DFT results

Crystal & Symmetry & System & Theory & Remark & Computed E$_g$^dir [eV] & lab value \\
\hline
rhombohedral perovskite KNbO$_3$ & - & at a pressure of 4 GPa & HSE06@PBE & - & 4.631 & - \\
zinc-blende AlAs & - & under uniaxial strain of -0.5% in the [001] direction & GW (G0W0@PBE) & - & 2.954 & unstrained AlAs (zincblende, F-43m): smallest direct gap = 3.03 eV (300 K, excitonic gap, photoluminescence) \\
B1 MgS & - & biaxially strained by +2% in the (001) plane, cell otherwise fixed & PBE+D3(BJ) & - & 3.299 & - \\
InTe & P$\bar{6}$m2 & - & r2SCAN+D4 & - & 0.750 & InTe (I4/mcm): band gap = 0.22 eV (polycrystal, optical absorption) \\
CsAu & Pm-3m & - & LDA+SOC & - & 0.625 & - \\
cubic CsSrCl$_3$ & Pm$\bar{3}$m & - & HSE06@PBE & - & 6.518 & - \\
cubic BAs & - & at a pressure of 10 GPa & HSE06@PBE & - & 4.183 & BAs (F-43m) at ambient pressure: smallest direct gap = 4.12 eV (298 K, ellipsometry) \\
GeBi$_2$SeTe$_3$ & - & 2D slab & DFT (LDA) & - & 0.565 & - \\
cubic InP & F$\bar{4}$3m & under uniaxial strain of +3% in the [001] direction & GW (G0W0@LDA) & - & 1.131 & unstrained InP (F-43m): band gap = 1.34 eV (298 K) \\
Mg3GeO4 & Cm & at 3 GPa & r2SCAN+rVV10 & - & 3.057 & - \\
ordered In$_{0.5}$Al$_{0.5}$N & Pmn2$_1$ & - & DFT (PBE) & - & 1.084 & In0.5Al0.5N (alloy, wurtzite, P63mc): optical gap = 2.56 eV (film, sputtered on sapphire, degenerate n-type 10^20-10^21 cm-3, Burstein-Moss shifted) \\
BAl$_2$As$_2$Sb & I$\bar{4}$m2 & - & WC & doubtful: the gap is so narrow that the bands may be crossed or inverted & 0.201 & - \\
Tl$_3$SbCl$_6$ & Fm$\bar{3}$m & - & HSE06@PBE & - & 2.043 & - \\
ScAlNAs & P3m1 & in the GaAlNAs lattice & hybrid DFT (HSE06) & - & 1.409 & - \\
ordered Ge$_{0.5}$Sn$_{0.5}$O$_2$ & P2$_1$/c & (001)-plane biaxial strain: +1.6% & HSE06@PBE & - & 2.319 & - \\
In$_2$AlN$_3$ & P$\bar{3}$m1 & - & hybrid DFT (HSE06) & - & 2.333 & - \\